Simulation summary

[r2SCAN] ruthenium/InGaAs2 (110) interface: specific interface energy γ_i = 1.05 J/m^2
[r2SCAN] YSc4Cu5 in P4/mmm, no. 123: average volume of yttrium atoms by Bader partitioning = 16.4 Å³, average volume of scandium atoms by Bader partitioning = 11.7 Å³, average volume of copper atoms by Bader partitioning = 22.7 Å³
[r2SCAN with spin–orbit coupling] WMo2Te6 in P3m1, holes (remark: The undoped crystal's own electrons and holes change the coefficient by 10 μV/K or more up to 10¹⁸ per cm³ at 600 K and up to 10¹⁹ at 900 K, and the second set's often at heavier doping and lower temperature too. Those values hang on the gap, and on giving electrons and holes the same relaxation time. r2SCAN usually makes a gap too narrow. HSE06 gives these bands a gap of 0.87 eV): Seebeck coefficient α for a doping density of 1e+18/cm³ at 300 K = 404 μV K⁻¹, Seebeck coefficient α for a doping density of 1e+19/cm³ at 300 K = 207 μV K⁻¹, Seebeck coefficient α for a doping density of 1e+20/cm³ at 300 K = 45 μV K⁻¹, Seebeck coefficient α for a doping density of 1e+21/cm³ at 300 K = 49 μV K⁻¹
[PET-MAD-S 1.6 (machine-learned potential)] Pb3SnS4 in Pm, no. 6, neutral Va_{S} center (site 4 of 4), 32-atom cell, from the pure elements (remark: doubtful: it includes the strain energy of another functional's geometry): E_form = 2.52 eV
[r2SCAN] Zr2NiP2 in P63/mmc: formation energy = -1.42 eV/atom
[HSE06] In2O3 in Pbcn: lattice parameter a = 7.968 Å, cell parameter along the b axis = 5.501 Å, cell parameter along the c axis = 5.597 Å, D_calc = 7.517 g/cm^3, mean distance to the closest neighbouring atom = 2.136 Å, d_min(O–first shell) = 2.130 Å [measured: a = 7.929, b = 5.482, c = 5.59 Å (powder, on the paper's own axes); In2O3 (bixbyite, Ia-3): density 7.17 g/cm³ (theoretical (X-ray) density)]
[PBEsol] ScHf2Zr4 in R-3m, (11-20) surface, 7.9 Å film: surface energy σ = 1.80 J/m^2
[r2SCAN+rVV10] ordered YTe0.5S0.5 in R-3m, no. 166: 11 component of the elastic stiffness tensor in Voigt notation = 132 GPa, 12 component of the elastic stiffness tensor in Voigt notation = 51.7 GPa, 13 component of the elastic stiffness tensor in Voigt notation = 57.2 GPa, 33 component of the elastic stiffness tensor in Voigt notation = 135 GPa, 44 component of the elastic stiffness tensor in Voigt notation = 62.1 GPa, 14 component of the elastic stiffness tensor in Voigt notation = 27.7 GPa
[r2SCAN] Pt2Cu3 in P4/mmm, no. 123, Fe_{Cu} center (site 2 of 4), 8.33% Fe: lattice parameter a = 2.772 Å, cell parameter along the c axis = 17.05 Å, relative change in mean atomic volume = 0.401 %
[r2SCAN] CaRhPdSn in F-43m: 11 component of the elastic stiffness tensor in Voigt notation = 121 GPa, 12 component of the elastic stiffness tensor in Voigt notation = 108 GPa, 44 component of the elastic stiffness tensor in Voigt notation = 44.1 GPa
[r2SCAN] SrMg8Ga4 in I4/mmm, no. 139: 450 nm reflectance = 75 %, 550 nm reflectance = 74 %, 633 nm reflectance = 76 %, 650 nm reflectance = 76 %
[r2SCAN] AuGaO2 in R-3m, (01-15) surface, ending in half a plane of Au over O: perpendicular relaxation of the outermost gold atoms away from the slab's central plane = -0.23 Å
[r2SCAN] RbHgScF6 in P312, no. 149: E(VB) − E(VB−1) = 0.00 eV
[r2SCAN] ZnIn2Te2Se2 in C2, no. 5 (remark: signs depend on the cell's orientation): second-harmonic generation coefficient d16 = 88.9 pm/V, second-harmonic generation coefficient d23 = -49.0 pm/V, second-harmonic generation coefficient d22 = 6.88 pm/V, second-harmonic generation coefficient d14 = -1.75 pm/V
[PBEsol] CaPtSi in P213, no. 198, Ga_{Si} center, 1 in 16 (remark: doubtful): energy of substitution = 0.54 eV
[r2SCAN] Ca2MgMnSe4 in P2/m, no. 10, at 300 K: lattice contribution to the thermal conductivity = 3.4 W m-1 K-1, phonon thermal conductivity of the isotopically pure crystal = 3.4 W m-1 K-1, polycrystalline lattice thermal conductivity (100 nm grain size) = 2.6 W m-1 K-1, phonon thermal diffusivity = 2.0 mm²/s, isochoric volumetric heat capacity = 1.71 MJ/(m³ K), C_v-weighted anharmonic phonon linewidth as % of frequency = 2.4
[r2SCAN] Ca3Cu2Zn2P4(0001) slab in P-3m1, no. 164, outermost layer Zn, subsurface P, from the bulk band edges: VBM depth below vacuum = 3.68 eV
[r2SCAN with HSE06 band edges] 3R-AgRhO2, C_{O} center (remark: further charges may be stable): acceptor ionization energy (0/-1) = 1.52 eV, (0/-1) charge transition level below the CBM = 0.59 eV
[HSE06] BaAu2GeSe2S2 in C2: calculated energy band gap = 1.41 eV
[r2SCAN+rVV10] InS in C2/m, no. 12, at 300 K: lattice contribution to the thermal conductivity = 5.6 W m-1 K-1, phonon thermal conductivity of the isotopically pure crystal = 5.7 W m-1 K-1, polycrystalline lattice thermal conductivity (100 nm grain size) = 3.5 W m-1 K-1, phonon thermal diffusivity = 3.4 mm²/s, isochoric volumetric heat capacity = 1.64 MJ/(m³ K), C_v-weighted anharmonic phonon linewidth as % of frequency = 2.0
[r2SCAN] ScRuGe in P-62m, no. 189: resistivity ρ at 300 K = 77.0 μΩ·cm
[DD-RSH-CAM] ordered Mg0.125Zn0.875Se in F-43m, no. 216, H_{i} center: (+1/-1) charge transition level above the VBM = 2.08 eV, (+1/-1) charge transition level below the CBM = 1.09 eV
[r2SCAN with HSE06 band edges] wurtzite ZnO, Ir_{Zn} center (remark: further charges may be stable): luminescence band width at 300 K for capture of an electron by the defect with charge +3 = 0.62 eV
[r2SCAN with spin–orbit coupling] Ti3Pd4Sb4 in I-42m, no. 121 (remark: The undoped crystal's own electrons and holes change the coefficient by 10 μV/K or more up to 10¹⁸ per cm³ at 600 K and up to 10¹⁹ at 900 K, and the second set's often at heavier doping and lower temperature too. Those values hang on the gap, and on giving electrons and holes the same relaxation time): relaxation-time-normalized electrical conductivity of the undoped crystal at 600 K = 0.013 ×10¹⁸ per Ω m s, relaxation-time-normalized electrical conductivity of the undoped crystal at 900 K = 0.24 ×10¹⁸ per Ω m s
[HSE06] Cs2CaVBr6 in R-3m, no. 166: calculated min. direct gap = 4.13 eV
[HSE06] LiCdSb in F-43m: calculated energy band gap = 1.05 eV
[HSE06 with spin–orbit coupling] KLaPdO3 in C2/m, no. 12, free carriers (electrons): Seebeck coefficient α for a doping density of 1e+18/cm³ at 300 K = -575 μV K⁻¹, Seebeck coefficient α for a doping density of 1e+19/cm³ at 300 K = -377 μV K⁻¹, Seebeck coefficient α for a doping density of 1e+20/cm³ at 300 K = -186 μV K⁻¹, Seebeck coefficient α for a doping density of 1e+21/cm³ at 300 K = -49 μV K⁻¹
[r2SCAN+rVV10] beta-PbO in Pbcm: ΔE_hull = 0.0 meV per atom, crystal binding energy relative to isolated atoms = 4.24 eV/atom, D_calc = 9.64 g/cm^3, energy of formation including the spin-orbit interaction = -1.150 eV/atom [measured: cohesive energy 3.4134 eV per atom (yellow, 0 K), density 9.64 g/cm³ (yellow, orthorhombic (massicot), 303 K, X-ray), formation enthalpy -217.3 kJ/mol (massicot (yellow), 298.15 K)]
[r2SCAN] Tl2Mn2SnS6 in C2/m, no. 12: formation energy = -0.67 eV/atom
[r2SCAN] LaSnF7 in P21, no. 4: maximum Pockels coefficient r_max = 0.81 pm/V, max. electro-optic FOM (n³r) = 2.58 pm/V, maximum n³r/ε with ε along the applied field = 0.38 pm/V
[r2SCAN+U] ZnNiF4 in Cmmm, no. 65: m_e* along c = 0.47 mₑ, electron effective mass along the b axis = 0.49 mₑ, electron effective mass m_e* along the a direction = 0.50 mₑ
[r2SCAN] BaSbO2Cl(010) slab in Cmcm, no. 63, outermost layer a half-occupied layer of Cl, subsurface Ba: direction-averaged surface stress (tensile positive) = -0.1 N/m